DFT results

| Crystal | Space group | System | Functional | Remark | Highest-frequency Γ mode without LO–TO splitting [cm⁻¹] | experimental value |
|---|---|---|---|---|---|---|
| NaZnSH | R-3m | - | GGA-PBEsol | without LO-TO splitting | 1630 | - |
| NaZr2BiTe2 | R-3m | - | HISS | without LO-TO splitting | 202 | - |
| BaHBrCl | Pm | +1% biaxial strain in the (001) plane, other dimensions held | GGA-PBEsol | without LO-TO splitting | 4121 | - |
| La2NiGe3 | Pmm2 | - | PET-OMat-S (machine-learned potential) | without LO-TO splitting | 269 | - |
| YRu2Zn3 | P6/mmm | - | HSE | without LO-TO splitting | 279 | - |
| Sr4HfPbO8 | P2/m | +6.75% shear strain between [001] and [010] | GGA-PBEsol | without LO-TO splitting | 618 | - |
| TiPtS2Se2 | Cm | - | PET-MAD-S 1.6+D3(BJ) (machine-learned potential) | without LO-TO splitting | 400 | - |
| KTlLi4Nb2S8 | Pm | - | HSE | without LO-TO splitting | 498 | - |
| Sr3Ga2O6 | I4/mmm | - | HSE | without LO-TO splitting | 659 | - |
| CuAl | Pm-3m | - | EAM (force field) | without LO-TO splitting | 397 | - |
| SnZnSe2 | P63mc | - | r2SCAN+rVV10 | without LO-TO splitting | 249 | - |
| scheelite samarium orthovanadate | - | - | r²SCAN | without LO-TO splitting | 852 | SmVO4 (I41/amd): highest zone-centre phonon = 877 cm⁻¹ (Raman) |
| WAu5 | Cmmm | - | HSE | without LO-TO splitting | 148 | - |
| Mg3ZnSTe3 | R3m | - | r²SCAN | without LO-TO splitting | 299 | - |
| ScCrFe2C | P4/mmm | - | PET-OMat-S (machine-learned potential) | without LO-TO splitting | 658 | - |
| BaAs2O6 | P63/mcm | - | r²SCAN | without LO-TO splitting | 771 | - |
| MgFe2B2 | I4/mmm | - | HSE | not the ground state; doubtful; without LO-TO splitting | 529 | - |
| Mg2ScSn | P4/mmm | at 4 GPa | HISS | without LO-TO splitting | 304 | - |
| RhAsSe | P213 | at 20 GPa | r2SCAN+D3(BJ) | without LO-TO splitting | 333 | - |
| Cu2B2S3Se | C2 | (001) in-plane biaxial strain of -2% | r²SCAN | without LO-TO splitting | 672 | - |
| Rb2SrOsO6 | Fm-3m | keeping the K2SrOsO6 lattice | GGA-PBEsol | without LO-TO splitting | 847 | - |
| InGe2NbO8 | I-4m2 | - | GGA-PBEsol | without LO-TO splitting | 880 | - |
| RhIn2 | Cmc21 | - | HSE | without LO-TO splitting | 224 | - |
| Ca9O2F14 | P-3 | - | r²SCAN | without LO-TO splitting | 535 | - |